Simulation summary

Calculations on ZnCd<sub>4</sub>S<sub>3</sub>Se<sub>2</sub> [R3m, rhombohedral] with PET-OMAD-S (machine-learned potential) (remark: without LO-TO splitting) yield a highest optical phonon frequency at Γ of 294 cm-1.
Calculations on RaO [P63/mmc] with GGA-PBEsol yield a volume per atom of 21.9 Å³/atom.
Calculations on the strontium copper scandium telluride SrCuScTe<sub>3</sub> [Cmcm, orthorhombic] with r2SCAN+rVV10 yield a modulus of rigidity of 22 GPa and an E of 58 GPa.
With r2SCAN+rVV10, we obtain for the Ca-Ag-Bi compound CaAgBi<sub>2</sub> [P4/nmm, tetragonal] a CIE 1976 lightness of 71, an a* value of 26, a CIELAB b* (+ yellow, − blue) of 3 and a C*<sub>ab</sub> of 26.
With r2SCAN+rVV10, we obtain for AlBr6Cs2Li [Fm-3m] a ΔE<sub>hull</sub> of 31 meV atom⁻¹, a cohesive energy of the solid of 3.29 eV atom⁻¹ and a density of 4.37 g/cm³.
With r2SCAN with spin–orbit coupling, we obtain for conduction-band electrons in silver zinc gallium selenide AgZn<sub>2</sub>GaSe<sub>4</sub> [Pm, monoclinic] (remark: The undoped crystal's own electrons and holes change the coefficient by 10 μV/K or more up to 10¹⁸ per cm³ at 300 K, up to 10¹⁹ at 600 K and up to 10¹⁹ at 900 K, and the second set's often at heavier doping and lower temperature too. Those values hang on the gap, and on giving electrons and holes the same relaxation time. r2SCAN usually makes a gap too narrow. HSE06 gives these bands a gap of 0.53 eV) a Seebeck coefficient α for a doping density of 1e+18/cm³ at 900 K of -66 μV K⁻¹, a Seebeck coefficient α for a doping density of 1e+19/cm³ at 900 K of -85 μV K⁻¹ and a Seebeck coefficient α for a doping density of 1e+20/cm³ at 900 K of -84 μV K⁻¹.
Calculations on the samarium indium sulfide Sm<sub>3</sub>InS<sub>6</sub> [Pnnm, orthorhombic] with r2SCAN shifted to the HSE06 gap (remark: 4f levels left out) yield a calculated absorption edge offset above E<sub>g</sub> of 0.58 eV, a photon energy at which the direct absorption coefficient reaches 10 μm⁻¹ of 3.31 eV, a direct contribution to the absorption coefficient at 589 nm of 0.39 per μm and an ideal PCE at 0.5 μm absorber thickness (direct transitions only) of 14.3 %.
With r²SCAN, we obtain for a dilute Sb solute in W7Mo [R-3m] a ΔH<sub>sol</sub>(Sb) of 1.88 eV, an E<sub>sol</sub>(Sb) at the solubility limit of 1.88 eV and a lattice volume change per dissolved antimony atom of 3.5 Å3.
With r2SCAN+rVV10, we obtain for the cesium gold chloride Cs<sub>4</sub>AuCl<sub>3</sub> [Cmmm, orthorhombic] a ΔE<sub>hull</sub> of 60 meV atom⁻¹, a cohesive energy of the solid of 3.13 eV atom⁻¹, a density of 4.08 g/cm³ and an energy of formation including the spin-orbit interaction of -1.760 eV atom⁻¹.
With r²SCAN, we obtain for BaVTeO<sub>6</sub> [P-31c, trigonal] a largest sphere-integrated spin magnetic moment of 0.77 Bohr magnetons.
Calculations on Mg<sub>2</sub>Ru<sub>5</sub>GeSi<sub>2</sub> [P4/mbm, tetragonal] with HSE yield a largest unsigned sphere-projected magnetic moment among ruthenium sites of 0.29 Bohr magnetons.
In experiments on Ge (P63/mmc), the highest zone-centre phonon is 299 cm⁻¹ (4-layer polytype, powder, Raman). With GFN1-xTB (tight binding), we obtain for hexagonal-diamond Ge [P63/mmc] (remark: without LO-TO splitting) a highest optical phonon frequency at Γ of 232 cm-1.
Calculations on Ac<sub>5</sub>HgCI [I4mm, tetragonal] with r²SCAN (remark: the magnetic order is undecided) yield a largest atomic magnetic moment of 0.09 Bohr magnetons, a J<sub>s</sub> of 0.03 T and an abs(P(E<sub>F</sub>)) of 17 %.
With HSE, we obtain for Hf2N [Pnnm] a calculated E<sub>g</sub> of 0.00 eV.
With r²SCAN, we obtain for the Ti-Co-Ag compound Ti<sub>3</sub>Co<sub>2</sub>Ag [P4/mmm, tetragonal] a wavelength of the reflectance dip of 540 nm and a reflectivity at the dip of 43 %.
Calculations on Cu<sub>2</sub>Ga<sub>4</sub>AsPSe<sub>4</sub> [C222, orthorhombic] with HSE yield a calculated E<sub>g</sub> of 1.10 eV.